Calculated properties

S substituting for O in delafossite CuGaO2 (R-3m) (12.5% S) was studied in r²SCAN, where its computed largest spacing between adjacent energy levels near the Fermi level equals 1.274 eV and its computed energy of the lowest unoccupied state relative to the highest occupied state equals 1.274 eV. As measured, undoped CuGaO2 (R-3m) has a band gap of 2.55 eV (powder, optical absorption).

Within HSE, rhombohedral K₂BaMo₂O₈ (R3̄m) is found to have a computed energy gap of 6.0 eV.

Within r²SCAN, tetragonal Ru₄ZnAl₅ (P4/mmm) is found to have a real part of the relative permittivity at 633 nm of 1.6 and an imaginary part of the relative permittivity at 633 nm of 13.

monoclinic americium dibromide (P2₁/c) was studied in HISS, where its net magnetic moment μ equals 2.3 μB/atom.